crystal & symmetry & functional & result & observed \\
\hline
triclinic Fe21O23 & P1 & r2SCAN+U & incompressibility 161 GPa & - \\
rhombohedral Y2SrBa3Sb2O12 & R3 & r²SCAN & Sb 5p electron count per atom (filled states) 1.1; occupied Sb 5p band centre relative to the VBM -3.96 eV; O 2p electron count per atom (filled states) 5.1; occupied O 2p band centre relative to the VBM -1.61 eV & - \\
rhombohedral Mo2TaC2 & R-3m & r²SCAN & theoretical density 11.03 g/cm^3; formation energy with respect to competing phases 66 meV per atom; energy of cohesion 7.18 eV/atom; electronic DOS g(EF) 0.44 per eV per atom & - \\
monoclinic MgAg2Cl5 & C2/m & r2SCAN+rVV10 & ħω_p 2.32 eV; r.m.s. Fermi speed 3.73 ×10⁵ m/s; ρ0λ product 39.1 ×10⁻¹⁶ Ω m²; smallest principal plasma frequency 0.28 eV; largest principal plasma frequency 3.67 eV; resistivity–mean free path product along the best axis 17.2 ×10⁻¹⁶ Ω m² & - \\
tetragonal AlMgSc6 & P4/mmm & r²SCAN & N_3d(EF) of Sc in states/(eV·Sc atom) 1.14; N_3p(EF) of Al in states/(eV·Al atom) 0.19 & - \\
tetragonal cesium trichlorostannate (CsSnCl3) & I4/mcm & r²SCAN & reciprocal of the direction-averaged inverse hole effective mass 0.127 m_e & - \\
trigonal copper germanium selenide (Cu2GeSe3) & P31m & DFT-LDA & V/N 21.0 Å³/atom & Cu2GeSe3 (Cc): volume = 21.48 Å³/atom (293 K, diffraction) \\
rhombohedral Sn2HfS3Se3 & R3 & r2SCAN+D3(BJ) & theoretical direct band gap 1.129 eV & - \\